{"formula": "BaMg2Au2", "sg": "I4/mmm", "case": "-0.75% uniaxial strain along [001]", "xc": "r2SCAN meta-GGA", "a-axis lattice constant [Å]": 4.473, "lattice constant c [Å]": 12.56, "theoretical density [g/cc]": 7.664, "average nearest-neighbor distance [Å]": 2.913, "shortest Au–neighbor distance in the first coordination shell [Å]": 2.764, "longest Au bond length in the first coordination shell [Å]": 3.033}
{"formula": "αII-VO(PO4)", "case": "chlorine replacing oxygen, site 2c at 0.25 0.25 0.75", "xc": "r2SCAN+rVV10 with HSE06 band edges", "remark": "further charges may be stable", "emission bandwidth at 300 K for hole capture by a center of charge 0 [eV]": 0.53}
{"formula": "Zr2PdMn3Al2", "sg": "P3m1", "case": "no spin", "xc": "r2SCAN meta-GGA", "a-axis lattice constant [Å]": 4.291, "lattice constant c [Å]": 7.835, "theoretical density [g/cc]": 6.748, "average nearest-neighbor distance [Å]": 2.456}
{"formula": "A-type Lu2O3", "sg": "P-3m1", "expt.": "Lu2O3 (Ia-3): Young's modulus 200 GPa (ceramic), Poisson's ratio 0.287 (polycrystal, 95.7% dense, 293 K, sonic resonance), bulk modulus 139 GPa (293 K); Lu2O3 (Mn2O3 type, Ia-3): shear modulus 69.31 GPa (polycrystal, 293 K, 96% dense, resonance); Lu2O3 (phase not stated): density 9.42 g/cm³ (cubic)", "xc": "r2SCAN meta-GGA", "modulus of rigidity [GPa]": 49.5, "Young's modulus [GPa]": 135, "lateral contraction ratio ν": 0.36, "theoretical density [g/cc]": 10.4, "B [GPa]": 162, "universal anisotropy index A^U": 9.6}
{"formula": "In2AsP", "sg": "P-4m2", "xc": "r2SCAN+rVV10", "average partial charge on indium by Bader partitioning [e]": 0.90, "average partial charge on arsenic by Bader partitioning [e]": -0.85, "average partial charge on phosphorus by Bader partitioning [e]": -0.95}
{"formula": "CeAgCd2", "sg": "Fm-3m", "xc": "r2SCAN meta-GGA", "D(E) averaged from about 0.4 eV below to about 0.4 eV above EF [states/eV per atom]": 0.700, "spin polarization ratio near the Fermi energy [%]": 30.06, "maximum local spin moment [μB]": 0.978}
{"formula": "InAlTe3", "sg": "R3c", "xc": "PET-OMAD-S (machine-learned potential)", "G_Hill [GPa]": 14.61, "E_Hill [GPa]": 40.00, "c11 [GPa]": 78.64, "c12 [GPa]": 45.58, "c13 [GPa]": 34.89, "c33 [GPa]": 72.33}
{"formula": "orthorhombic PtSi(100) on an orthorhombic W2C(101) substrate", "xc": "r2SCAN+rVV10", "work per unit area to separate the interface into two free surfaces [J/m²]": 4.23, "shortest nearest-neighbor distance across the interface [Å]": 2.50, "contact potential [eV]": 0.85}